First-principles data

Task: estimate the r2SCAN+rVV10 result for amorphous silicon aluminum zirconium oxynitride (Si0.81Al0.12Zr0.07O0.496N0.963) (remark: a learned potential made the glass).
Answer: density ρ 3.15 g/cc

Q: What does HSE06 give for PbCa2GeCl8 (space group P2/m)?
A: The theoretical smallest valence-to-conduction band separation at the same k-point is 4.14 eV, the theoretical E_gap with SO coupling is 3.76 eV and the theoretical E_g^dir (with SOC) is 3.76 eV.

Q: What does r2SCAN+rVV10 shifted to the HSE06 gap give for U2YK3Se6 (space group C2/m)?
A: The long-wavelength refractive index is 2.52, the optical dielectric constant is 6.37, the refractive index at a wavelength of 589 nm is 2.18, the zero-frequency electronic birefringence Δn(0) is 0.517, the birefringence at 589 nm is 0.201 and the direct-transition absorption onset at α = 1 × 10⁴ cm⁻¹ is 1.26 eV.

Q: What does HSE06 give for the XPS Sr 3d5/2 signal of Ruddlesden–Popper Ti3Sr4O10?
A: The E_B measured from E_VBM is 129.66 eV.

Experiment gives unstrained CuGd2O4 (I4/mmm) a = 3.89, c = 11.8 Å (diffraction).
Q: What does PBEsol give for CuGd2O4 (space group I4/mmm) (-2.4% uniaxial strain parallel to [100])?
A: The c-axis length is 11.82 angstrom, the density ρ is 8.435 g/cc, the mean nearest-neighbour distance is 2.101 angstrom, the shortest Cu nearest-neighbour distance is 1.883 angstrom, the longest Cu bond length in the first coordination shell is 1.955 angstrom and the mean lateral strain ε_lat is 0.830 %.

Task: estimate the r2SCAN+rVV10 with HSE06 band edges result for Fm-3m RbI(110) on Pm-3m K3AuO(110), fit 2.
Answer: band offset VBM(RbI) − VBM(K3AuO) -3.09 eV and band offset CBM(RbI) − CBM(K3AuO) 0.108 eV

Q: What does PET-OMat-S (machine-learned potential) give for ordered GeS0.4Te0.6 (space group Cm)?
A: The lowest zone-center optical phonon frequency (negative if imaginary) is 38.18 cm^-1.

Task: estimate the r2SCAN result for LaP7 (space group P21/c).
Answer: V_zz(La) 5.48 ×10²¹ V/m², EFG asymmetry (La) 0.74, magnitude of C_Q(La) 27.3 MHz and highest La NQR frequency 5.51 MHz

Q: What does r2SCAN with HSE06 band edges give for antisite B on the N sublattice in Mg8B5N10I (space group Imma) (16j site at (0.14, 0.12, 0.1)) (remark: further charges may be stable)?
A: The acceptor ionization energy (0/-) is 2.92 eV and the acceptor level (0/-) below E_c is 1.02 eV.

Task: estimate the r2SCAN+rVV10 result for BaB2Se6 (space group Cmce).
Answer: bulk modulus B 31 GPa

Task: estimate the r2SCAN+rVV10 result for AcTl2O (space group P4/nmm).
Answer: DOS at the Fermi level 0.29 per eV per atom

Task: estimate the r2SCAN result for Li3AlB2O6 (space group P-1).
Answer: bulk modulus B 74 GPa

Task: estimate the r2SCAN+rVV10 result for ordered Ba0.5Sr0.5Te (space group P4/mmm).
Answer: theoretical energy band gap 1.97 eV

Task: estimate the PET-OMat-S (machine-learned potential) result for InAl2Ru5 (space group Cmmm).
Answer: lowest zone-center optical phonon frequency (negative if imaginary) 81.69 cm^-1

Q: What does r2SCAN give for the (010) Fe3Si4 surface (space group C2/m) (outermost layer Fe3Si4, subsurface Fe3Si4)?
A: The surface energy γ is 1.85 J m⁻².

Q: What does r2SCAN+D4 give for Y2Sb6Si2B9N9Te6 (space group P3)?
A: The average volume per atom is 22.2 Å³/atom.

Q: What does LDA give for Ba4N2FBr (space group R-3m)?
A: The formation energy is -2.05 eV atom⁻¹.

Task: estimate the r2SCAN result for Co4RhPt3 (space group C2/m).
Answer: Co-projected spin moment magnitude from a calculation with spin-orbit coupling 2.13 Bohr magnetons, Rh-projected spin moment magnitude from a calculation with spin-orbit coupling 0.66 Bohr magnetons and total spin moment M_spin with spin–orbit coupling (SOC) 9.70 μB per formula unit

Q: What does r2SCAN give for Cu3Mn (space group Pm-3m)?
A: The free-carrier plasma frequency is 5.81 eV, the Fermi-surface rms average of v_F is 6.01 ×10⁵ m/s and the ρλ is 9.33 ×10⁻¹⁶ Ω m².

Measurements on Pd2LiGe (Fm-3m) find a Debye temperature of 244 K (from the heat capacity's T³ term, on a polycrystal).
Q: What does HSEsol give for Heusler Pd2LiGe?
A: The Debye temperature is 298 K.

Q: What does a dielectric-dependent hybrid + spin-orbit coupling give for BiSc0.5Lu0.5O3/Sr0.5Pb0.5SnO3 on BiSc0.5Lu0.5O3(001) (remark: this method failed a lab check: barrier for electrons)?
A: The band offset CBM(Sr0.5Pb0.5SnO3) − CBM(BiSc0.5Lu0.5O3) is -0.685 eV.

Task: estimate the r2SCAN result for KAc(SeO3)2 (space group R-3).
Answer: effective mass of electrons in the (001) plane 1.5 m₀ and conduction-band effective mass along c 5.6 m₀

Q: What does r2SCAN+rVV10 give for chalcopyrite CaGeN2 (110) with a tetragonal Pd4Se (001) overlayer (remark: this method failed a lab check: work of separation)?
A: The interfacial work of separation is 2.48 J m⁻².

Task: estimate the r2SCAN result for Bi3AuZr5 (space group P63/mcm).
Answer: number of electrons in occupied 4d states per Zr atom 3.2, barycentre of the filled part of the Zr 4d band referenced to the Fermi energy -1.98 eV, number of electrons in occupied 5d states per Au atom 9.5, barycentre of the filled part of the Au 5d band referenced to the Fermi energy -5.31 eV, number of electrons in occupied 6s states per Bi atom 1.6 and barycentre of the filled part of the Bi 6s band referenced to the Fermi energy -11.83 eV

Q: What does mBEEF give for ScAs3Se6 (space group R3m)?
A: The theoretical minimum vertical band gap is 0.949 eV.

Task: estimate the r2SCAN result for In2HfSc (space group P4/mmm).
Answer: theoretical energy band gap 0.00 eV

Experiment gives HfTe5 (Cmcm) a volume of 32.95 Å³/atom (diffraction).
Q: What does r2SCAN+rVV10 give for HfTe5 (space group Cmcm)?
A: The average volume per atom is 33.6 Å³/atom.

Task: estimate the r2SCAN+rVV10 result for bcc Ta (110) with a hexagonal YCu5 (0001) overlayer.
Answer: interfacial work of separation 3.84 J m⁻², shortest film–substrate distance 2.50 angstrom and work function of YCu5 minus that of Ta -0.35 eV

Q: What does r2SCAN+U give for CoSrAsO6 (space group P312)?
A: The magnitude of C_Q(Co) is 155 MHz, the highest Co NQR frequency is 33.2 MHz, the V_zz(As) is 0.79 ×10²¹ V/m², the EFG asymmetry (As) is 0.04, the magnitude of C_Q(As) is 5.94 MHz and the highest As NQR frequency is 2.97 MHz.

Q: What does r2SCAN+rVV10 give for Fd-3m ZnGa2O4(100) on Fm-3m Ir(100) (remark: this method missed its lab check)?
A: The zero-frequency relative permittivity of the film's bulk crystal in the out-of-plane direction is 10.5 and the bulk high-frequency dielectric constant of the film material along the film normal is 3.87.

Task: estimate the r2SCAN + spin-orbit coupling result for valence-band holes in KSbO2 (space group C2/c).
Answer: highest power factor normalised by the relaxation time at 300 K 15 ×10¹⁰ W/(m K² s), highest power factor normalised by the relaxation time at 600 K 30 ×10¹⁰ W/(m K² s) and highest power factor normalised by the relaxation time at 900 K 38 ×10¹⁰ W/(m K² s)

Q: What does r2SCAN+rVV10 give for SrBaPI (space group R3m)?
A: The average volume per atom is 36.9 Å³/atom.